| formula | symmetry | method | bulk modulus [GPa] | experiment |
|---|---|---|---|---|
| Mg<sub>2</sub>VPt<sub>3</sub> | P4/mmm | r2SCAN | 155 | - |
| scheelite-type CaMoO4 | I41/a | PBEsol | 82 | bulk modulus 82 GPa (high-pressure X-ray diffraction) |